With r²SCAN, we obtain for ordered Mg0.5Zn0.5Al7 in Amm2 a ħω_p of 8.91 eV, a root-mean-square Fermi velocity of 11.5 ×10⁵ m/s, an electrical resistivity times electron MFP of 7.63 ×10⁻¹⁶ Ω m², a smallest principal plasma frequency of 8.52 eV, an ωp,max of 9.46 eV and a ρλ along the most favorable axis of 7.10 ×10⁻¹⁶ Ω m².
Calculations on caesium tellurate in Pnma with r²SCAN yield an EFG tensor eigenvalue Vzz for Te of -1.34 ×10²¹ V/m² and an EFG asymmetry parameter η at the Te site of 0.97.
Calculations on Ca2Pt4Zn3 in Cmce with r²SCAN yield a density of states at the Fermi energy of 0.32 per eV per atom.
Calculations on the Pnma Sr2Si (001)/Pnma LaAsTe (100) interface with r2SCAN+rVV10 with HSE06 band edges yield a CBO (film − the substrate) of 0.26 eV.
Calculations on Hf3As in C2/c with r²SCAN yield a N_5d(EF) of Hf in states/(eV·Hf atom) of 0.59, a N_4s(EF) of As in states/(eV·As atom) of 0.009 and a N_4p(EF) of As in states/(eV·As atom) of 0.051.
Calculations on ordered Mg0.5Zn2.5Ni2 in P4/mmm with r²SCAN yield an absorptive part of the interband relative permittivity at 3 eV of 11 and an absorptive part of the interband relative permittivity at 5 eV of 5.6.
Calculations on the Mössbauer hyperfine parameters of 119Sn in Cu14AuSn in Amm2 with r²SCAN yield an isomeric shift of Sn referred to CaSnO3 or SnO2 of 1.50 mm/s, a Mössbauer quadrupole splitting of tin of 0.40 mm/s, an EFG tensor eigenvalue Vzz for Sn of -4.28 ×10²¹ V/m² and an EFG asymmetry parameter η at the Sn site of 0.85.
Calculations on La2Pd2Ag in P4/mbm with r²SCAN yield a ρ(300 K) of 55.0 uOhm cm.
Calculations on calcium pyrovanadate in C2/m with r²SCAN yield a calculated Eg (direct) of 3.72 eV. Measurements on Ca2V2O7 (P-1) find a band gap of 2.67 eV (powder, UV-visible absorption edge).
Calculations on the Ni interstitial (Ni_i) in amorphous Zr33.33O66.67 (mean over sites) with HSE (remark: this method failed its lab check; a learned potential made the glass) yield an effective on-site correlation energy U at charge +2 of 2.21 eV and an effective on-site correlation energy U at charge +1 of 1.28 eV.
Calculations on Sb on a lattice site paired with C on a lattice site (Sb_Si–C_Si) in elemental silicon with HSE yield a binding energy (C_Si^{×} + Sb_Si^{•} -> (C_Si-Sb_Si)^{•}, positive = bound) of -0.11 eV, a binding energy (C_Si^{×} + Sb_Si^{•} + e⁻ -> (C_Si-Sb_Si)^{×}, positive = bound) of 0.02 eV and a binding energy (C_Si^{×} + Sb_Si^{•} + 2 e⁻ -> (C_Si-Sb_Si)′, positive = bound) of 0.05 eV.
Calculations on Ba3Dy4O9 in R32 with r2SCAN shifted to the HSE06 gap yield a long-wavelength refractive index of 1.94, an electronic contribution to the dielectric constant of 3.75, a refractive index at 589 nm of 1.97, a Δn (long-wavelength limit) of 0.023, a birefringence at 589 nm of 0.027 and an Abbe number of 36.